Crystal & Space group & System & Theory & Average volume per atom [Å³/atom] & expt. \\
\hline
AuAgS & #11 & -1% (100) biaxial strain & r²SCAN+D3(BJ) & 21.8 & - \\
CuNiSn & P-62m & - & r²SCAN+rVV10 & 14.5 & - \\
Li2PtO3 & C2/m & at 10 GPa & PBEsol & 8.6 & - \\
YVIr2Sb2 & Pmn21 & - & PET-MAD-S 1.6 (machine-learned potential) & 21.0 & - \\
Pt6CoTi & #123 & - & r2SCAN & 14.8 & - \\
CaIrxPt1−xO3 (x = 0.25) & #63 & chemically disordered alloy & r2SCAN & 11.4 & - \\
Nb2Tl2O7 & #46 & - & SCAN & 13.9 & - \\
BiSb3Se6 & Pm & - & r²SCAN+D3(BJ) & 27.7 & - \\
In5ScS4 & #10 & - & r²SCAN+rVV10 & 25.6 & - \\
GaZr2N & #194 & - & r2SCAN & 16.1 & - \\
Ge4As2Te7 & #166 & - & r²SCAN+rVV10 & 27.1 & - \\
MnOF & #92 & - & r²SCAN+U & 10.8 & - \\
FrWCl7 & P21 & - & r2SCAN & 32.0 & - \\
CoCeGe3 & #107 & uniaxially strained by +1% along [100] & PET-OMat-S (machine-learned potential) & 18.3 & unstrained CoCeGe3 (I4mm): volume 18.34 Å³/atom (diffraction) \\
MoWNbTa & #99 & - & r2SCAN & 16.7 & - \\
Rb2AsCl5 & I4mm & - & r²SCAN+rVV10 & 29.9 & - \\